Calculated properties

When NbSn3S8 in P-3m1 is calculated with HSE06+D3(BJ), the calculated band gap is 0.00 eV. When Mg3ZnSe3Te in Pm is calculated with GW (G₀W₀@HSE06), the calculated band gap is 3.59 eV. When Sb6O13 in Imm2 is calculated with HSE06, the calculated band gap is 3.29 eV. When Ag2NiCr2S6 in C2/m is calculated with HSE06, the calculated band gap is 1.13 eV. We ran HSE06 on GaSbO3 in Cc and found that its calculated band gap is 3.42 eV. When Mn3TeO6 in R-3 is calculated with r2SCAN, the calculated band gap is 1.06 eV. In the lab, Mn3TeO6 (R-3) shows an optical gap of 2.6 eV (from a plot for an indirect gap, at room temperature, by diffuse reflectance, on a powder). When LaWN3 in P4/mbm is calculated with HSE06, the calculated band gap is 0.00 eV. As measured, LaWN3 (R3c) has a band gap of 1.2 eV (powder). When Rb3HoY2Se6 in C2/m is calculated with HSE06 (remark: 4f levels left out), the calculated band gap is 2.75 eV. We ran HSE06 on Na3CeY2S6 in C2/m and found that its calculated band gap is 2.91 eV. When PbPt2Te3 in P-3m1 is calculated with r2SCAN+rVV10, the calculated band gap is 0.00 eV. When VO2 in P21/c is calculated with HSE06, the calculated band gap is 2.17 eV. When it is measured, the band gap is 0.6 eV. We ran LDA on Mn2GeSe4 in I-42m (uniaxial strain ε = -2.4% along [001]) and found that its calculated band gap is 0.57 eV. We ran N12 on Hf2Nb3TiC6 in C2/m and found that its calculated band gap is 0.00 eV. We ran vdW-DF3-opt2 on marcasite FeTe2 in Pnnm and found that its calculated band gap is 0.00 eV. As measured, it has a band gap of 0.35 eV (electrical transport). We ran HSE06 on SrPtUO6 in P-31c and found that its calculated band gap is 3.09 eV. We ran HSE06 on Ba3CaRhO6 in R-3c and found that its calculated band gap is 1.52 eV.